In the gas phase, rhenium has a first ionisation energy of 7.83 eV as a free atom.

For astatine, the first ionisation energy is 9.32 eV.

The first ionisation energy of the germanium atom is 7.90 eV.

For helium, the first ionisation energy is 24.59 eV.

Arsenic has a first ionisation energy of 9.79 eV.

The first ionisation energy of erbium is 6.11 eV.

Tables give the first ionisation energy of ruthenium as 7.36 eV.

What is the first ionisation energy of lead? It is 7.42 eV.

The first ionisation energy of Cf is 6.28 eV.

In the gas phase, nitrogen has a first ionisation energy of 14.53 eV as a free atom.